Computed values

We ran r²SCAN on LiCa2Fe2N3 [C2/c] and found that its average volume per atom is 13.6 Å3/atom. We ran r²SCAN on Cr3P2 [Pnma] and found that its free-carrier plasma frequency is 1.01 eV, its r.m.s. Fermi speed is 1.49 ×10⁵ m/s, its ρ·λ is 78.3 ×10⁻¹⁶ Ω m², its smallest principal plasma frequency is 0.83 eV, its largest intraband plasma frequency is 1.20 eV and its ρ × λ (best axis) is 57.2 ×10⁻¹⁶ Ω m². When carbon incorporated on the nitrogen sublattice in AlN is calculated with HSE06, the zero-phonon transition energy for electron capture by the q = 0 defect is 3.91 eV, the Franck-Condon shift d_FC for capture of an electron by a center of charge 0 is 0.87 eV, the ⟨ħω⟩ (e⁻ capture, initial q = 0) is 82 meV, the lower limit on the Huang–Rhys factor for electron capture by a center of charge 0 is 10.6, the classical CC-diagram barrier to nonradiative electron trapping by a defect of charge 0 is 2.65 eV and the PL band maximum ħω_max for radiative capture of a CBM electron in charge state 0 is 3.04 eV. When Zr4Ta2C5 [C2/m] is calculated with r²SCAN, the compression modulus is 221 GPa. When amorphous Al0.45Si0.3Y0.25O1.37N0.187 is calculated with r²SCAN+rVV10 (remark: a learned potential made the glass), the amorphous limit of thermal conductivity (Cahill–Pohl) at 300 K is 1.2 W/m-K, the glass-limit thermal conductivity from Cahill's formula for T ≫ Θ_D is 1.5 W/m-K, the longitudinal speed of sound is 6.83 km/s and the transverse sound velocity v_t is 3.67 km/s. We ran r²SCAN on CaCoN [P42/mmc] (at 300 K) and found that its 50% thermal conductivity accumulation frequency at 100 nm grain size is 157 cm^-1 and its 90% thermal conductivity accumulation frequency at 100 nm grain size is 321 cm^-1. When Zr5Zn4 [P63/mcm] is calculated with r²SCAN, the worst-axis ρ_0λ is 31.8 ×10⁻¹⁶ Ω m². When Sc(BF4)3 [P63/m] is calculated with r²SCAN shifted to the HSE06 gap, the long-wavelength refractive index is 1.41, the optical permittivity ε_opt is 1.98, the n(589 nm) is 1.41, the long-wavelength birefringence is 0.009, the optical birefringence at 589 nm is 0.010 and the Abbe coefficient is 98. We ran r²SCAN on Ca3Pt3Zn [Cmcm] (remark: metallic, and in good metals electrons carry most of the heat) and found that its K/μ is 2.45, its longitudinal elastic wave velocity (v_l) is 3.79 km/s, its v_t is 1.95 km/s, its average sound velocity is 2.18 km/s, its Debye temperature is 233 K and its glass limit of κ_lat is 0.55 W/m-K. When FrNa2NbSe4 [I-42m] is calculated with r²SCAN+rVV10 shifted to the HSE06 gap, the calculated onset energy in excess of the band gap E_g is 0.01 eV, the photon energy hν at the 10 per micron onset of direct absorption is 2.92 eV, the direct contribution to the absorption coefficient at 589 nm is 0.00 per μm and the ideal PCE at 0.5 μm absorber thickness (direct transitions only) is 11.1 %. We ran r²SCAN on BaMoTeO5F2 [P21/c] and found that its average volume per atom is 15.3 Å3/atom. In experiments on BaMoTeO5F2 (P21/c), the volume is 15.20 Å³/atom (293 K, diffraction). When C6H4KN3O3S [P212121] is calculated with r²SCAN+rVV10, the electric field gradient (EFG) V_zz at potassium nuclei is 2.88 ×10²¹ V/m², the electric field gradient asymmetry η at the potassium nucleus is 0.71, the magnitude of e²qQ/h at the K site is 4.20 MHz, the max. NQR freq. (K) is 2.27 MHz, the electric field gradient (EFG) V_zz at sulfur nuclei is -0.35 ×10²¹ V/m² and the electric field gradient asymmetry η at the sulfur nucleus is 0.49. We ran r²SCAN on ScRhSi [Pnma] and found that its worst-axis ρ_0λ is 35.6 ×10⁻¹⁶ Ω m². When Li2CrP2O7 [P21] is calculated with r²SCAN+U shifted to the HSE06 gap, the index of refraction at 589 nm almost perpendicular to the ab-plane is 1.56, the RI at 589 nm (along b) is 1.57 and the n(589 nm) at 4° from the a axis is 1.58. We ran r²SCAN on LaMnGa4 [Pmma] and found that its free-carrier plasma frequency is 2.72 eV, its r.m.s. Fermi speed is 3.98 ×10⁵ m/s, its ρ·λ is 28.2 ×10⁻¹⁶ Ω m², its smallest principal plasma frequency is 2.12 eV, its largest intraband plasma frequency is 3.05 eV and its ρ × λ (best axis) is 23.6 ×10⁻¹⁶ Ω m². We ran HSE06 on Ag2Pd2RhO6 [C2/m] and found that its calculated bandgap energy is 0.00 eV.